Simulation summary

Co3Ni (P4/mmm) | r2SCAN | hull distance: 27 meV per atom | energy of cohesion: 4.70 eV per atom | density of states at the Fermi level: 0.73 per eV per atom | unenhanced Sommerfeld coefficient γ: 6.84 mJ/(mol K²) | ρ_calc: 9.11 g/cm^3
YbNi2As2 (I4/mmm) | r2SCAN | hull distance: 0.0 meV per atom | energy of cohesion: 4.19 eV per atom | density of states at the Fermi level: 0.56 per eV per atom | unenhanced Sommerfeld coefficient γ: 6.65 mJ/(mol K²) | ρ_calc: 9.20 g/cm^3 | formation energy with SOC: -0.783 eV per atom
UNi4Zn (F-43m) | r2SCAN | hull distance: 0.0 meV per atom | energy of cohesion: 4.52 eV per atom | density of states at the Fermi level: 1.06 per eV per atom | unenhanced Sommerfeld coefficient γ: 15.00 mJ/(mol K²) | ρ_calc: 11.2 g/cm^3 | formation energy with SOC: -0.295 eV per atom
FeAlGe (P4/nmm) | PBEsol+DMFT | electronic heat capacity coefficient: 5.097 mJ/(mol K²)
Cs3GaSn4 (Pmmn) | r2SCAN | hull distance: 30 meV per atom | energy of cohesion: 2.55 eV per atom | density of states at the Fermi level: 0.39 per eV per atom | unenhanced Sommerfeld coefficient γ: 7.36 mJ/(mol K²) | ρ_calc: 4.58 g/cm^3 | formation energy with SOC: -0.307 eV per atom
V6W2Al (C2/m) | r2SCAN | hull distance: 93 meV per atom | energy of cohesion: 5.35 eV per atom | density of states at the Fermi level: 1.00 per eV per atom | unenhanced Sommerfeld coefficient γ: 21.24 mJ/(mol K²) | ρ_calc: 9.18 g/cm^3 | formation energy with SOC: -0.063 eV per atom
NiNb2S4Se2 (C2/m), 2D sheet, 1-layer | PBEsol+DMFT | electronic heat capacity coefficient: 4.500 mJ/(mol K²)
Rb2Ni3InF12 (R-3m) | r2SCAN+U | hull distance: 18 meV per atom | density of states at the Fermi level: 0.02 per eV per atom | unenhanced Sommerfeld coefficient γ: 1.1 mJ/(mol K²) | ρ_calc: 4.18 g/cm^3
Sr3Zn2In (Cmmm) | r2SCAN | hull distance: 48 meV per atom | energy of cohesion: 2.08 eV per atom | density of states at the Fermi level: 0.65 per eV per atom | unenhanced Sommerfeld coefficient γ: 9.12 mJ/(mol K²) | ρ_calc: 4.56 g/cm^3
LaIr2Sb2 (P4/nmm) | r2SCAN | hull distance: 21 meV per atom | energy of cohesion: 5.41 eV per atom | density of states at the Fermi level: 0.58 per eV per atom | unenhanced Sommerfeld coefficient γ: 6.80 mJ/(mol K²) | ρ_calc: 11.62 g/cm^3 | formation energy with SOC: -0.732 eV per atom
Mo3As2P (R32) | PBEsol | average linear thermal expansion coefficient at 300 K: 5.878 10⁻⁶/K | overall Grueneisen parameter (T = 300 K): 1.502 | isobaric heat capacity at 300 K: 136.14 J/(mol K) | S at 298.15 K: 149.58 J/(mol K)
CaLa2N (R-3m) | r2SCAN+rVV10 | hull distance: 46 meV per atom | energy of cohesion: 4.63 eV per atom | density of states at the Fermi level: 0.81 per eV per atom | unenhanced Sommerfeld coefficient γ: 7.64 mJ/(mol K²) | ρ_calc: 4.59 g/cm^3
Ag2ZnSn (P4/mmm) | r2SCAN | hull distance: 124 meV per atom | energy of cohesion: 2.52 eV per atom | density of states at the Fermi level: 0.29 per eV per atom | unenhanced Sommerfeld coefficient γ: 2.76 mJ/(mol K²) | ρ_calc: 8.99 g/cm^3 | formation energy with SOC: 0.097 eV per atom
MoFeSi (F-43m) | r2SCAN | hull distance: 110 meV per atom | energy of cohesion: 5.21 eV per atom | density of states at the Fermi level: 0.04 per eV per atom | unenhanced Sommerfeld coefficient γ: 0.27 mJ/(mol K²) | ρ_calc: 7.17 g/cm^3
LiPdGaF6 (P-31c) | r2SCAN | phonon contribution to the entropy (T = 50 K): 11.7 J/(mol K) | phonon contribution to the entropy (T = 100 K): 47.7 J/(mol K) | phonon contribution to the entropy (T = 200 K): 128.7 J/(mol K) | phonon contribution to the entropy (T = 298 K): 197.1 J/(mol K) | phonon contribution to the entropy (T = 600 K): 339.3 J/(mol K) | phonon contribution to the entropy (T = 1000 K): 450.0 J/(mol K)
Cu2Cr3HfS8 (Pmna) | r2SCAN | phonon contribution to the entropy (T = 50 K): 28 J/(mol K) | phonon contribution to the entropy (T = 100 K): 101 J/(mol K) | phonon contribution to the entropy (T = 200 K): 255 J/(mol K) | phonon contribution to the entropy (T = 298 K): 372 J/(mol K) | phonon contribution to the entropy (T = 600 K): 602 J/(mol K) | phonon contribution to the entropy (T = 1000 K): 777 J/(mol K)
Co3IrAlGa3 (Pmmm) | PBEsol+DMFT | electronic heat capacity coefficient: 14.840 mJ/(mol K²)
Y3MgAgAu2Al2 (Amm2) | r2SCAN | hull distance: 13 meV per atom | energy of cohesion: 4.13 eV per atom | density of states at the Fermi level: 0.55 per eV per atom | unenhanced Sommerfeld coefficient γ: 11.61 mJ/(mol K²) | ρ_calc: 7.25 g/cm^3 | formation energy with SOC: -0.710 eV per atom
RhPtAs (F-43m) | PBEsol+DMFT | electronic heat capacity coefficient: 6.546 mJ/(mol K²)
CoPt2Sn4 (R-3m) | r2SCAN | hull distance: 57 meV per atom | energy of cohesion: 4.48 eV per atom | density of states at the Fermi level: 0.33 per eV per atom | unenhanced Sommerfeld coefficient γ: 5.46 mJ/(mol K²) | ρ_calc: 10.68 g/cm^3 | formation energy with SOC: -0.303 eV per atom
BaMn(SO4)2 (R-3) | r2SCAN+U | phonon contribution to the entropy (T = 50 K): 22 J/(mol K) | phonon contribution to the entropy (T = 100 K): 74 J/(mol K) | phonon contribution to the entropy (T = 200 K): 167 J/(mol K) | phonon contribution to the entropy (T = 298 K): 239 J/(mol K) | phonon contribution to the entropy (T = 600 K): 401 J/(mol K) | phonon contribution to the entropy (T = 1000 K): 539 J/(mol K)
Pu3HfO7 (Cmcm) | r2SCAN | hull distance: 10 meV per atom | energy of cohesion: 6.88 eV per atom | density of states at the Fermi level: 0.57 per eV per atom | unenhanced Sommerfeld coefficient γ: 14.7 mJ/(mol K²) | ρ_calc: 10.9 g/cm^3 | formation energy with SOC: -3.608 eV per atom
NiAg7 (Fm-3m) | PBEsol+DMFT | electronic heat capacity coefficient: 8.896 mJ/(mol K²)
V2CoNiIr2Al2 (P-4m2) | r2SCAN | hull distance: 19 meV per atom | energy of cohesion: 5.66 eV per atom | density of states at the Fermi level: 0.52 per eV per atom | unenhanced Sommerfeld coefficient γ: 9.84 mJ/(mol K²) | ρ_calc: 10.54 g/cm^3 | formation energy with SOC: -0.637 eV per atom
Sr8AsN4 (C2/m) | r2SCAN+rVV10 | hull distance: 52 meV per atom | energy of cohesion: 3.74 eV per atom | density of states at the Fermi level: 0.13 per eV per atom | unenhanced Sommerfeld coefficient γ: 4.0 mJ/(mol K²) | ρ_calc: 3.73 g/cm^3
amorphous Hf0.59Al0.29Zr0.12O1.855 | r2SCAN+rVV10 (remark: a learned potential made the glass) | lattice vibrational entropy at 300 K: 2.20 k_B per atom | E_ZPE: 73.6 meV per atom
Y3RuIn3Sn2 (P-62m) | r2SCAN | hull distance: 0.0 meV per atom | energy of cohesion: 4.26 eV per atom | density of states at the Fermi level: 0.24 per eV per atom | unenhanced Sommerfeld coefficient γ: 5.04 mJ/(mol K²) | ρ_calc: 7.22 g/cm^3 | formation energy with SOC: -0.671 eV per atom
Y6CO2N2 (C2/m) | r2SCAN | hull distance: 44 meV per atom | energy of cohesion: 6.32 eV per atom | density of states at the Fermi level: 0.25 per eV per atom | unenhanced Sommerfeld coefficient γ: 6.5 mJ/(mol K²) | ρ_calc: 5.61 g/cm^3
Cs2Ag2VTe4 (C222) | r2SCAN+rVV10 | hull distance: 10 meV per atom | energy of cohesion: 3.23 eV per atom | density of states at the Fermi level: 0.23 per eV per atom | unenhanced Sommerfeld coefficient γ: 4.86 mJ/(mol K²) | ρ_calc: 5.49 g/cm^3 | formation energy with SOC: -0.683 eV per atom
L12 Ni3Sn (Pm-3m), uniaxial strain ∥ [001]: -0.8% | PBEsol+DMFT | electronic heat capacity coefficient: 8.716 mJ/(mol K²) [expt.: Ni3Sn (P63/mmc): Sommerfeld coefficient 9 mJ/(mol K²) (from the heat capacity, on a polycrystal)]
Pd3Cu4Au (P4/mmm) | r2SCAN | hull distance: 14 meV per atom | energy of cohesion: 4.04 eV per atom | density of states at the Fermi level: 0.25 per eV per atom | unenhanced Sommerfeld coefficient γ: 4.72 mJ/(mol K²) | ρ_calc: 11.83 g/cm^3 | formation energy with SOC: -0.127 eV per atom
Mn2(PO4)3 (R-3) | r2SCAN+U | hull distance: 82 meV per atom | density of states at the Fermi level: 0.43 per eV per atom | unenhanced Sommerfeld coefficient γ: 17.3 mJ/(mol K²) | ρ_calc: 3.24 g/cm^3